First-principles data

GW (G0W0@HSE06) gives Sn5S6 (P-1) (start: HSE06) a theoretical VBM–CBM gap of 1.5 eV.

DFT-r2SCAN predicts that U2C2S (C2/c) has a theoretical VBM–CBM gap of 0.0 eV.

DFT-PBEsol gives monoclinic CoIrSi2 (P21) a theoretical VBM–CBM gap of 0.0 eV.

DFT-HSE06 gives the (100) surface of Mg3IrCu (Cmcm) (4.4 Å film) a theoretical VBM–CBM gap of 0.0 eV.

DFT-HSE06 predicts that GeAs (R3m) has a theoretical VBM–CBM gap of 0.2 eV. As measured, GeAs (monoclinic layered, C2/m) has a band gap of 0.8 eV (single crystal, 77 K, scanning tunnelling spectroscopy).

DFT-HSE06 predicts that Ba2ZnS3 (Pnma) has a theoretical VBM–CBM gap of 3.0 eV. Experiment gives Ba2ZnS3 (Pnma) a band gap of 3.18 eV (powder, optical absorption spectrum).

DFT-HSE06 predicts that trigonal Al2SrSi2 (P-3m1) has a theoretical VBM–CBM gap of 0.0 eV.

DFT-HSE06 predicts that K2InNpBr8 (P2/m) has a theoretical VBM–CBM gap of 2.2 eV.

DFT-HSE06 gives monoclinic MnLaBaN4 (P21/m) a theoretical VBM–CBM gap of 2.1 eV.

B3LYP predicts that rhombohedral InNaSe2 (R-3m) has a theoretical VBM–CBM gap of 2.0 eV.

r2SCAN+rVV10 predicts that tetragonal Mg2TeS (I-42d) has a theoretical VBM–CBM gap of 3.1 eV.

evGW0@r2SCAN gives β-Ga2O3 (C2/m) (-2% strain applied along the [010] axis) a theoretical VBM–CBM gap of 4.8 eV. As measured, unstrained Ga2O3 (beta (monoclinic), C2/m) has a band gap of 4.7 eV (XPS O 1s energy loss).

DFT-HSE06 gives monoclinic ThCu2Ba2Se5 (C2/m) a theoretical VBM–CBM gap of 1.4 eV.

DFT-HSE06 predicts that tetragonal PdYbF4 (I4/mcm) has a theoretical VBM–CBM gap of 2.0 eV.

DFT-HSE06 gives triclinic GaAlIn2P2As2 (P1) a theoretical VBM–CBM gap of 1.4 eV.

DFT-HSE06 predicts that monoclinic Cd2SrRb2O4 (C2/m) has a theoretical VBM–CBM gap of 2.7 eV.

DFT-HSE06 gives triclinic CdS2H2 (P-1) a theoretical VBM–CBM gap of 3.5 eV.

DFT-r2SCAN predicts that orthorhombic AgPtPd4 (Fddd) has a theoretical VBM–CBM gap of 0.0 eV.

GAM predicts that orthorhombic Ga2Sc (Cmcm) (remark: doubtful: it relaxed to a cell whose proportions differ from the given one's by over 8%) has a theoretical VBM–CBM gap of 0.0 eV.

DFT-HSE06 predicts that triclinic VCrO3 (P1) has a theoretical VBM–CBM gap of 2.5 eV.

DFT-HSE06 predicts that monoclinic AcLaRb2Se4 (P2/m) has a theoretical VBM–CBM gap of 3.1 eV.

DFT-HSE06 predicts that triclinic C13H17ClN2O3S (P-1) has a theoretical VBM–CBM gap of 3.1 eV.

DFT-HSE06 predicts that KBa2O6I (R-3) (+1.6% uniaxial strain along [11-20], other dimensions held) has a theoretical VBM–CBM gap of 4.7 eV.

DFT-HSE06 predicts that KIrS2 (R-3m) has a theoretical VBM–CBM gap of 2.3 eV.

GW (G0W0@PBEsol) predicts that Zr3TiO8 (P-43m) has a theoretical VBM–CBM gap of 5.4 eV.

PBEsol+D3(BJ) gives CsInCl3 (Fm-3m) a theoretical VBM–CBM gap of 1.2 eV. When CsInCl3 (charge-ordered distorted double perovskite, I4/m) is measured, the optical gap is 3.0 eV (300 K, optical absorbance).

DFT-HSE06 predicts that tetragonal Ge4Si (P41212) has a theoretical VBM–CBM gap of 1.9 eV. In the lab, Ge0.8Si0.2 (diamond, random alloy, Fd-3m) shows a band gap of 0.85 eV (300 K).

r2SCAN+SOC gives GeBi2S2Te2 (Pmm2) (at 2 GPa) a theoretical VBM–CBM gap of 0.0 eV.

DFT-HSE06 gives Gd3Fe4AmO12 (Pm) a theoretical VBM–CBM gap of 3.2 eV.

PBEsol+DMFT gives trigonal RhBaPO6 (P-31c) a theoretical VBM–CBM gap of 0.0 eV.

DFT-HSE06 predicts that tetragonal Zr2N2O(100) (I4/mmm) (6.0 Å thick) has a theoretical VBM–CBM gap of 3.4 eV.

DD-r2SCANH predicts that Er4OsBr4 (C2/c) (remark: 4f levels left out) has a theoretical VBM–CBM gap of 1.6 eV.